formula	symmetry	system	theory	remark	volume [Å³ per atom]	observed
TiRu₄Al₃	P4/mmm, #123	-	PBEsol	doubtful: it relaxed to a cell whose proportions differ from the given one's by over 8%	13	-
TiTaWRu	P4mm, #99	-	r²SCAN	-	16	-
Mg₂Cd₅FeSn₄O₁₆	C2, #5	-	r2SCAN+U	-	13	-
AcRhH6	R-3m	-2% biaxial strain in the (0001) plane	PBEsol	-	9	-
LiZrPdGa	F4̄3m, #216	-	PBEsol	-	15	-
HfIr₂In	Fm3̄m, #225	-	PBEsol	-	17	-
ZrCr₂	I4₁/amd, #141	-	r²SCAN	-	17	ZrCr2 (Fd-3m): volume = 15.65 Å³/atom (diffraction)
GeTaTe4	Cmc21	-	r2SCAN+rVV10	-	28	-
Li2CaPbCl6	R3	-	r²SCAN	-	24	-
Na₄RaP₂	R3̄m, #166	under uniaxial strain of -2% in the [11̄00] direction	N12-SX	-	25	-
YCu₂Ga₂	P4/nmm, #129	-	r²SCAN	-	17	-
Sn₆SSe₃Te₂	P3m1, #156	-	PBEsol	-	27	-
CaYC4	I41/amd	-	r²SCAN	-	15	-
IrAg₂CuAl₄	P3m1, #156	-	PET-OMat-S (machine-learned potential)	-	16	-
MgPbZnSe₃	P3m1, #156	-	r²SCAN	-	29	-
Cs₃Mn₂InCl₉	P3̄m1, #164	-	r2SCAN+U+rVV10	-	28	-
Ba₅In₄Po₄S₇	Imm2, #44	-	r2SCAN+rVV10	-	32	-
SrCu₆As₄	P6̄m2, #187	-	r²SCAN	-	16	-
Cs₂CeInBr₆	Pmmn, #59	-	r2SCAN+U	-	45	-
W2Nb3Ni	Pmmm	-	PET-OMat-S (machine-learned potential)	-	17	-
Hg₂Mo₂O₇	P2/c, #13	-	r²SCAN	-	15	-
NaSr2C6S2	P3m1	-	r²SCAN	-	17	-
Zr₄IrRh₂Co	Pm, #6	-	SevenNet-l3i5 (machine-learned potential)	-	18	-
VMo₂SiN₂	P4mm, #99	-	BEEF-vdW	-	11	-